Simulation summary

compound  symmetry  system  theory  remark  result  experimental value
Al2RhRu  P4/mmm  -  r2SCAN meta-GGA  -  Voigt–Reuss–Hill shear modulus 129.6 GPa; Hill Young's modulus E_H 324.7 GPa; enthalpy of mixing ΔH_mix from the Pm-3m end members RhAl and RuAl -48.95 meV/atom; Poisson's ratio (Voigt–Reuss–Hill average) 0.253; isotropic aggregate V_P 6.948 km/s; polycrystalline transverse sound velocity 3.995 km/s  -
Al3P2N  P3m1  -  PET-OMat-S (machine-learned potential)  -  Voigt–Reuss–Hill shear modulus 45.10 GPa; Hill Young's modulus E_H 116.8 GPa; elastic stiffness coefficient c11 147.7 GPa; elastic stiffness coefficient c12 60.04 GPa; elastic stiffness coefficient c13 59.61 GPa; elastic stiffness coefficient c33 213.1 GPa  -
NaCl-type scandium monosulfide  -  at p = 2.5 GPa  PET-OMAD-S (machine-learned potential)  -  Voigt–Reuss–Hill shear modulus 61.24 GPa; Hill Young's modulus E_H 155.9 GPa; elastic stiffness coefficient c11 294.3 GPa; elastic stiffness coefficient c12 24.30 GPa; elastic stiffness coefficient c44 33.76 GPa; Poisson's ratio (Voigt–Reuss–Hill average) 0.273  -
ordered In0.5Ga0.5P  P4/mmm  -  MACE-MPA-0 (machine-learned potential)  -  Voigt–Reuss–Hill shear modulus 42.14 GPa; Hill Young's modulus E_H 108.5 GPa; elastic stiffness coefficient c11 138.1 GPa; elastic stiffness coefficient c12 74.00 GPa; elastic stiffness coefficient c13 42.87 GPa; elastic stiffness coefficient c33 169.5 GPa  -
omega-zirconium  -  -  PET-MAD-S 1.6 (machine-learned potential)  -  Voigt–Reuss–Hill shear modulus 47.28 GPa; Hill Young's modulus E_H 120.3 GPa; elastic stiffness coefficient c11 171.4 GPa; elastic stiffness coefficient c12 70.55 GPa; elastic stiffness coefficient c13 27.95 GPa; elastic stiffness coefficient c33 197.3 GPa  shear modulus = 45.1 GPa (ultrasonic interferometry at 6.9-10.9 GPa), Young's modulus = 118.3 GPa (ultrasonic velocities)
L12 Zn3Ti  Pm-3m  -  PET-OMAD-S (machine-learned potential)  -  Voigt–Reuss–Hill shear modulus 49.04 GPa; Hill Young's modulus E_H 125.0 GPa; elastic stiffness coefficient c11 126.3 GPa; elastic stiffness coefficient c12 75.54 GPa; elastic stiffness coefficient c44 76.03 GPa; Poisson's ratio (Voigt–Reuss–Hill average) 0.275  -
graphite (C)  P63/mmc  +0.5% biaxial strain in the (0001) plane  rev-vdW-DF2  -  Voigt–Reuss–Hill shear modulus 117.3 GPa; Hill Young's modulus E_H 279.9 GPa; elastic stiffness coefficient c11 1022 GPa; elastic stiffness coefficient c12 169.8 GPa; elastic stiffness coefficient c13 -7.05 GPa; elastic stiffness coefficient c33 41.09 GPa  unstrained C (P63/mmc): C12 = 139 GPa (single crystal, 300 K); unstrained C (graphite, P63/mmc): shear modulus = 9.7 GPa (polycrystal, 298 K, isotropic graphite, extrapolated to zero porosity), Young's modulus = 1000 GPa (single crystal, whisker, tensile along whisker axis), C11 = 1060 GPa (single crystal, 293 K), C13 = 15 GPa (298 K, highly ordered pyrolytic graphite, in air), C33 = 36.5 GPa (298 K, highly ordered pyrolytic graphite, in air)
In2RhLi  Fm-3m  -  PET-OMAD-S (machine-learned potential)  -  Voigt–Reuss–Hill shear modulus 37.94 GPa; Hill Young's modulus E_H 100.8 GPa; elastic stiffness coefficient c11 118.5 GPa; elastic stiffness coefficient c12 87.44 GPa; elastic stiffness coefficient c44 67.98 GPa; Poisson's ratio (Voigt–Reuss–Hill average) 0.328  -
rock-salt magnesium selenide  -  +1.8% shear, axes [110] and [001]  DFT (PBEsol)  -  Voigt–Reuss–Hill shear modulus 44.34 GPa; Hill Young's modulus E_H 108.4 GPa; strain energy 0.880 meV/atom; τ 0.773 GPa; Poisson's ratio (Voigt–Reuss–Hill average) 0.222  -
ordered Ta0.5Nb0.5PO5  P4mm  -  MACE-MPA-0 (machine-learned potential)  -  Voigt–Reuss–Hill shear modulus 59.59 GPa; Hill Young's modulus E_H 149.5 GPa; frequency of the highest optical mode at Γ in the computed cell 1111 1/cm; enthalpy of mixing ΔH_mix from the P4/nmm end members TaPO5 and NbPO5 2.645 meV/atom; Poisson's ratio (Voigt–Reuss–Hill average) 0.254; isotropic aggregate V_P 6.202 km/s  -
mercuric telluride  F-43m  -  PET-OMAD-S (machine-learned potential)  -  Voigt–Reuss–Hill shear modulus 8.70 GPa; Hill Young's modulus E_H 24.23 GPa; elastic stiffness coefficient c11 42.45 GPa; elastic stiffness coefficient c12 34.89 GPa; elastic stiffness coefficient c44 15.05 GPa; Poisson's ratio (Voigt–Reuss–Hill average) 0.392  shear modulus = 14.7 GPa, Young's modulus = 39.4 GPa (290 K, Hill average from single-crystal stiffnesses), C11 = 53.61 GPa (sphalerite, 300 K), C12 = 36.6 GPa (zinc blende, 300 K), C44 = 20.4 GPa (single crystal, 290 K), Poisson's ratio = 0.344 (isotropic average of measured elastic constants)
KCdP  P4/nmm  -  DFT (PBEsol)  -  Voigt–Reuss–Hill shear modulus 19.59 GPa; Hill Young's modulus E_H 49.10 GPa; elastic stiffness coefficient c11 76.73 GPa; elastic stiffness coefficient c12 14.67 GPa; elastic stiffness coefficient c13 18.24 GPa  -
disodium oxide  Fm-3m  -  DFT-LDA  -  Voigt–Reuss–Hill shear modulus 36.18 GPa; Hill Young's modulus E_H 89.74 GPa; elastic stiffness coefficient c11 120.4 GPa; elastic stiffness coefficient c12 26.10 GPa; elastic stiffness coefficient c44 30.28 GPa  -
AlBAs2  P-4m2  -0.5% [100] uniaxial strain  DFT (PBEsol)  -  Voigt–Reuss–Hill shear modulus 62.04 GPa; Hill Young's modulus E_H 153.5 GPa; strain energy 0.247 meV/atom; applied uniaxial stress (σ > 0 for tension) -0.841 GPa; Poisson's ratio (Voigt–Reuss–Hill average) 0.237  -
Cu2AgPt  I-4m2  -  MACE-MPA-0 (machine-learned potential)  -  Voigt–Reuss–Hill shear modulus 33.02 GPa; Hill Young's modulus E_H 91.67 GPa; elastic stiffness coefficient c11 150.2 GPa; elastic stiffness coefficient c12 137.6 GPa; elastic stiffness coefficient c13 117.3 GPa; elastic stiffness coefficient c33 185.4 GPa  -
BeCd2SeTe2  I-4m2  -  PET-OMat-S (machine-learned potential)  -  Voigt–Reuss–Hill shear modulus 19.66 GPa; Hill Young's modulus E_H 51.36 GPa; elastic stiffness coefficient c11 72.77 GPa; elastic stiffness coefficient c12 20.72 GPa; elastic stiffness coefficient c13 36.24 GPa; elastic stiffness coefficient c33 66.94 GPa  -
zinc-blende AlAs  F-43m  -0.75% biaxial strain in the (001) plane  DFT (PBEsol)  -  Voigt–Reuss–Hill shear modulus 39.82 GPa; Hill Young's modulus E_H 101.4 GPa; strain energy 0.893 meV/atom; direction-averaged in-plane stress σ_ip (positive for tension) -0.835 GPa; Poisson's ratio (Voigt–Reuss–Hill average) 0.273  unstrained AlAs (F-43m): shear modulus = 44 GPa, Young's modulus = 116 GPa; unstrained AlAs (zincblende, F-43m): Poisson's ratio = 0.26
In2PAs  P-4m2  -  DFT (PBE)  doubtful: the k-mesh, or the interpolation on it, may be too coarse  Voigt–Reuss–Hill shear modulus 23.88 GPa; Hill Young's modulus E_H 62.38 GPa; elastic stiffness coefficient c11 89.15 GPa; elastic stiffness coefficient c12 29.95 GPa; elastic stiffness coefficient c13 42.30 GPa; elastic stiffness coefficient c33 75.55 GPa  -
cubic BAs  F-43m  at 3 GPa  DFT (PBEsol)  -  Voigt–Reuss–Hill shear modulus 131.8 GPa; Hill Young's modulus E_H 307.2 GPa; elastic stiffness coefficient c11 291.6 GPa; elastic stiffness coefficient c12 83.88 GPa; elastic stiffness coefficient c44 154.6 GPa  BAs (cubic, F-43m) at ambient pressure: shear modulus = 128 GPa, Young's modulus = 388 GPa (single crystal), C11 = 285 GPa (single crystal, 298 K); BAs (zinc blende, F-43m) at ambient pressure: C12 = 79.5 GPa (single crystal, from C11 and literature bulk modulus), C44 = 149 GPa (single crystal, 300 K, picosecond ultrasonics with literature bulk modulus)
Ag2ZnLa3  P-3m1  -  PET-OMAD-S (machine-learned potential)  -  Voigt–Reuss–Hill shear modulus 7.11 GPa; Hill Young's modulus E_H 20.40 GPa; frequency of the highest optical mode at Γ in the computed cell 111.9 1/cm; enthalpy of mixing ΔH_mix from the Pm-3m end members LaZn and LaAg 1.683 meV/atom; Poisson's ratio (Voigt–Reuss–Hill average) 0.435; isotropic aggregate V_P 2.899 km/s  -
chalcopyrite copper gallium selenide  I-42d  -  PET-OMAD-S (machine-learned potential)  -  Voigt–Reuss–Hill shear modulus 27.33 GPa; Hill Young's modulus E_H 72.17 GPa; elastic stiffness coefficient c11 88.75 GPa; elastic stiffness coefficient c12 56.19 GPa; elastic stiffness coefficient c13 56.03 GPa; elastic stiffness coefficient c33 88.40 GPa  -
SiGe  P-6m2  +2.4% biaxial strain in the (0001) plane  DFT (PBEsol)  -  Voigt–Reuss–Hill shear modulus 52.90 GPa; Hill Young's modulus E_H 125.8 GPa; elastic stiffness coefficient c11 143.4 GPa; elastic stiffness coefficient c12 30.19 GPa; elastic stiffness coefficient c13 21.49 GPa; elastic stiffness coefficient c33 173.7 GPa  -
NaCl-type scandium antimonide  -  -  PET-OMAD-S (machine-learned potential)  -  Voigt–Reuss–Hill shear modulus 36.36 GPa; Hill Young's modulus E_H 92.57 GPa; elastic stiffness coefficient c11 166.9 GPa; elastic stiffness coefficient c12 18.55 GPa; elastic stiffness coefficient c44 21.57 GPa; Poisson's ratio (Voigt–Reuss–Hill average) 0.273  -
B2AsSb  P-4m2  -  DFT (PBEsol)  -  Voigt–Reuss–Hill shear modulus 102.9 GPa; Hill Young's modulus E_H 239.9 GPa; elastic stiffness coefficient c11 268.2 GPa; elastic stiffness coefficient c12 22.13 GPa; elastic stiffness coefficient c13 66.17 GPa  -
ScTi3C4  Cmmm  -  GFN1-xTB (tight binding)  -  Voigt–Reuss–Hill shear modulus 110.9 GPa; Hill Young's modulus E_H 284.3 GPa  -
AlGa2N3  P3m1  -  DFT (PBEsol)  -  Voigt–Reuss–Hill shear modulus 110.2 GPa; Hill Young's modulus E_H 277.8 GPa; elastic stiffness coefficient c11 375.7 GPa; elastic stiffness coefficient c12 118.5 GPa; elastic stiffness coefficient c13 85.24 GPa  -
chalcopyrite GaP0.5As0.5  -  -  PET-OMAD-S (machine-learned potential)  -  Voigt–Reuss–Hill shear modulus 41.32 GPa; Hill Young's modulus E_H 103.8 GPa; elastic stiffness coefficient c11 107.4 GPa; elastic stiffness coefficient c12 52.42 GPa; elastic stiffness coefficient c13 52.74 GPa; elastic stiffness coefficient c33 107.8 GPa  -
LiKTe  P4/nmm  -  DFT (PBEsol)  -  Voigt–Reuss–Hill shear modulus 12.69 GPa; Hill Young's modulus E_H 31.74 GPa; elastic stiffness coefficient c11 42.54 GPa; elastic stiffness coefficient c12 8.31 GPa; elastic stiffness coefficient c13 14.49 GPa  -
AlCuAg  I4mm  -  PET-OMat-S (machine-learned potential)  -  Voigt–Reuss–Hill shear modulus 28.99 GPa; Hill Young's modulus E_H 79.79 GPa; Poisson's ratio (Voigt–Reuss–Hill average) 0.376; isotropic aggregate V_P 4.420 km/s; polycrystalline transverse sound velocity 1.970 km/s; Debye temperature from elastic constants 270.1 K  -
CuBa2O2I  R-3m  -  PET-OMAD-S (machine-learned potential)  -  Voigt–Reuss–Hill shear modulus 13.10 GPa; Hill Young's modulus E_H 35.48 GPa; elastic stiffness coefficient c11 65.33 GPa; elastic stiffness coefficient c12 35.36 GPa; elastic stiffness coefficient c13 26.45 GPa; elastic stiffness coefficient c33 60.51 GPa  -
NaNO2  Imm2  +0.75% shear strain between [010] and [100]  DFT (PBEsol)  -  Voigt–Reuss–Hill shear modulus 11.64 GPa; Hill Young's modulus E_H 30.49 GPa; strain energy 0.023 meV/atom; τ 0.081 GPa; Poisson's ratio (Voigt–Reuss–Hill average) 0.310  -
Ag2Na3F5  R-3m  -  SevenNet-l3i5 (machine-learned potential)  -  Voigt–Reuss–Hill shear modulus 11.79 GPa; Hill Young's modulus E_H 32.72 GPa; elastic stiffness coefficient c11 66.87 GPa; elastic stiffness coefficient c12 33.16 GPa; elastic stiffness coefficient c13 39.64 GPa; elastic stiffness coefficient c33 84.78 GPa  -